Simulation summary

r2SCAN predicts that WYN3 (space group P2_1/m) (absolute temperature 600 K) has a cubic-to-harmonic force ratio in percent at classical thermal displacements of 18, a percentage contribution of four-phonon processes to the scattering of heat-carrying phonons of 10 and a percentage of lattice thermal conductivity from wave-like tunnelling of 9.

r2SCAN+U gives Cu2AgRb2F7 (space group I4/mmm) a hull distance of 61 meV per atom and a density of 5.02 g cm⁻³.

SOGGA11 predicts that HfTi3Rh4As4 (space group P-43m) has a birefringence Δn (ne − no) of 0.000.

r2SCAN+rVV10 gives Pb3K2I8 (space group C2/m) a hull distance of 31 meV per atom, an atomization energy per atom of 2.75 eV/atom, a density of 4.73 g cm⁻³ and a formation energy per atom including spin-orbit coupling of -0.936 eV/atom.

PBEsol predicts that Mg2RbCsAs2 (space group P4mm) (at the lattice parameters of CsRbMg2P2) has a calculated min. direct gap of 1.433 eV.

r2SCAN with HSE06 band edges gives the point defect Ni_{Si} in 15R-carborundum (Wyckoff site 3a, (x, y, z) = (0, 0, 0), atomic chemical potentials minimizing the defect formation energy) an E_f(q = +2, EF = E_VBM) of 3.14 eV, an E_f(q = +1, EF = E_VBM) of 3.47 eV, an E_f(q = 0, EF = E_VBM) of 4.28 eV, an E_f(q = -1, EF = E_VBM) of 5.63 eV, an E_f(q = -2, EF = E_VBM) of 8.29 eV and an E_f(q = -3, EF = E_VBM) of 11.89 eV.

r2SCAN gives a (10-11)-oriented Zn2CaN2 surface (space group P-3m1) (top layer Zn, then N, from the bulk band edges) a surface ionisation energy of 3.4 eV.

HSE06 predicts that HfMgNa2Te4 (space group P2/m) has a calculated lowest direct bandgap of 0.89 eV, a bandgap calculated with spin–orbit coupling (SOC) of 0.58 eV and a calculated SOC-corrected minimum direct gap of 0.58 eV.

r2SCAN predicts that MgCuBa2Sb2F14 (space group P-1) has a ΔE to next VB (same spin) of 0.16 eV and a ΔE to VB top of opposite spin of 0.16 eV.

PET-OMAD-S (machine-learned potential) gives Ti5Te4 (space group I4/m) (P = 1.5 GPa) a mean atomic volume of 20 Å³ per atom. Measurements on Ti5Te4 (I4/m) at ambient pressure find a volume of 21.65 Å³/atom (diffraction).

PBEsol gives SnGe3C (space group Imm2) a calculated bandgap of 0.0 eV.

r2SCAN+rVV10 with HSE06 band edges predicts that the point defect Nd_{Hg} in ordered Hg0.5Zn0.5Se (space group I-42d) (growth conditions most conducive to defect formation) has a formation energy (EF = Eg/2) of 1.06 eV.